Calculated properties

tetragonal YPd$_{2}$B$_{2}$C in #139; r2SCAN meta-GGA; vibrational entropy at 50 K: 13.2 J/(mol K); vibrational entropy at 100 K: 44.4 J/(mol K); vibrational entropy at 200 K: 102.6 J/(mol K); vibrational entropy at 298 K: 147.0 J/(mol K); vibrational entropy at 600 K: 237.6 J/(mol K); vibrational entropy at 1000 K: 310.2 J/(mol K)
rhombohedral Ba$_{3}$SmInS$_{6}$ in #167; r²SCAN+rVV10; vibrational entropy at 50 K: 48 J/(mol K); vibrational entropy at 100 K: 142 J/(mol K); vibrational entropy at 200 K: 292 J/(mol K); vibrational entropy at 298 K: 392 J/(mol K); vibrational entropy at 600 K: 578 J/(mol K); vibrational entropy at 1000 K: 716 J/(mol K)
monoclinic SrSc$_{2}$Si$_{3}$O$_{10}$ in #11; r2SCAN meta-GGA; vibrational entropy at 50 K: 11 J/(mol K); vibrational entropy at 100 K: 54 J/(mol K); vibrational entropy at 200 K: 157 J/(mol K); vibrational entropy at 298 K: 251 J/(mol K); vibrational entropy at 600 K: 470 J/(mol K); vibrational entropy at 1000 K: 658 J/(mol K)
monoclinic Be$_{2}$Si$_{2}$As$_{3}$P in #5; r2SCAN meta-GGA; vibrational entropy at 50 K: 9.6 J/(mol K); vibrational entropy at 100 K: 40.8 J/(mol K); vibrational entropy at 200 K: 108.8 J/(mol K); vibrational entropy at 298 K: 166.4 J/(mol K); vibrational entropy at 600 K: 289.6 J/(mol K); vibrational entropy at 1000 K: 388.0 J/(mol K)
orthorhombic AlH$_{3}$ in #63; r2SCAN meta-GGA; vibrational entropy at 50 K: 0.8 J/(mol K); vibrational entropy at 100 K: 5.2 J/(mol K); vibrational entropy at 200 K: 16.8 J/(mol K); vibrational entropy at 298 K: 29.6 J/(mol K); vibrational entropy at 600 K: 66.4 J/(mol K); vibrational entropy at 1000 K: 105.2 J/(mol K) [expt.: AlH3 (hexagonal, R-3c): standard entropy 30 J/(mol K) (298.15 K)]
rhombohedral Bi$_{2}$Ge$_{2}$Te$_{5}$ in #160; r²SCAN+rVV10; vibrational entropy at 50 K: 86.4 J/(mol K); vibrational entropy at 100 K: 199.8 J/(mol K); vibrational entropy at 200 K: 342.0 J/(mol K); vibrational entropy at 298 K: 428.4 J/(mol K); vibrational entropy at 600 K: 584.1 J/(mol K); vibrational entropy at 1000 K: 698.4 J/(mol K) [expt.: Bi2Ge2Te5 (P-3m1): standard entropy 453.5 J/(mol K) (polycrystal, 298 K, EMF of concentration cells)]
MnSe in P63mc; r2SCAN meta-GGA; vibrational entropy at 50 K: 12.2 J/(mol K); vibrational entropy at 100 K: 30.0 J/(mol K); vibrational entropy at 200 K: 57.6 J/(mol K); vibrational entropy at 298 K: 76.0 J/(mol K); vibrational entropy at 600 K: 110.0 J/(mol K); vibrational entropy at 1000 K: 135.2 J/(mol K) [expt.: MnSe (α (B1), Fm-3m): standard entropy 90.8 J/(mol K) (298 K)]
HoSI in Pmmn; r²SCAN+rVV10; vibrational entropy at 50 K: 24.3 J/(mol K); vibrational entropy at 100 K: 53.4 J/(mol K); vibrational entropy at 200 K: 95.4 J/(mol K); vibrational entropy at 298 K: 123.0 J/(mol K); vibrational entropy at 600 K: 174.0 J/(mol K); vibrational entropy at 1000 K: 211.8 J/(mol K)
fluorite-type PtSn2 in Fm-3m; r2SCAN meta-GGA; vibrational entropy at 50 K: 20.1 J/(mol K); vibrational entropy at 100 K: 54.0 J/(mol K); vibrational entropy at 200 K: 99.9 J/(mol K); vibrational entropy at 298 K: 128.7 J/(mol K); vibrational entropy at 600 K: 180.3 J/(mol K); vibrational entropy at 1000 K: 218.1 J/(mol K)
rhombohedral MgCd$_{4}$S$_{5}$ in #160; r²SCAN+rVV10; vibrational entropy at 50 K: 57 J/(mol K); vibrational entropy at 100 K: 131 J/(mol K); vibrational entropy at 200 K: 254 J/(mol K); vibrational entropy at 298 K: 341 J/(mol K); vibrational entropy at 600 K: 507 J/(mol K); vibrational entropy at 1000 K: 633 J/(mol K)
monoclinic C$_{8}$H$_{8}$Br$_{2}$ in #14; r²SCAN+rVV10; vibrational entropy at 50 K: 38 J/(mol K); vibrational entropy at 100 K: 83 J/(mol K); vibrational entropy at 200 K: 160 J/(mol K); vibrational entropy at 298 K: 225 J/(mol K); vibrational entropy at 600 K: 385 J/(mol K); vibrational entropy at 1000 K: 547 J/(mol K)
orthorhombic MnCrSb$_{2}$O$_{8}$ in #65; r²SCAN+U; vibrational entropy at 50 K: 7 J/(mol K); vibrational entropy at 100 K: 35 J/(mol K); vibrational entropy at 200 K: 114 J/(mol K); vibrational entropy at 298 K: 190 J/(mol K); vibrational entropy at 600 K: 364 J/(mol K); vibrational entropy at 1000 K: 508 J/(mol K)
orthorhombic perovskite lanthanum chromium oxide (LaCrO3); r²SCAN+U; vibrational entropy at 50 K: 6.0 J/(mol K); vibrational entropy at 100 K: 23.5 J/(mol K); vibrational entropy at 200 K: 64.0 J/(mol K); vibrational entropy at 298 K: 99.5 J/(mol K); vibrational entropy at 600 K: 175.5 J/(mol K); vibrational entropy at 1000 K: 236.5 J/(mol K)
In2SiTe in I-42d; r²SCAN+rVV10; vibrational entropy at 50 K: 30.0 J/(mol K); vibrational entropy at 100 K: 68.4 J/(mol K); vibrational entropy at 200 K: 122.8 J/(mol K); vibrational entropy at 298 K: 159.2 J/(mol K); vibrational entropy at 600 K: 226.4 J/(mol K); vibrational entropy at 1000 K: 276.8 J/(mol K)
Rb3K5H8 in R-3m; r2SCAN meta-GGA; vibrational entropy at 50 K: 78 J/(mol K); vibrational entropy at 100 K: 186 J/(mol K); vibrational entropy at 200 K: 333 J/(mol K); vibrational entropy at 298 K: 443 J/(mol K); vibrational entropy at 600 K: 682 J/(mol K); vibrational entropy at 1000 K: 875 J/(mol K)
orthorhombic SrTeO$_{4}$ in #60; r2SCAN meta-GGA; vibrational entropy at 50 K: 12.0 J/(mol K); vibrational entropy at 100 K: 36.6 J/(mol K); vibrational entropy at 200 K: 85.2 J/(mol K); vibrational entropy at 298 K: 126.0 J/(mol K); vibrational entropy at 600 K: 214.8 J/(mol K); vibrational entropy at 1000 K: 287.4 J/(mol K)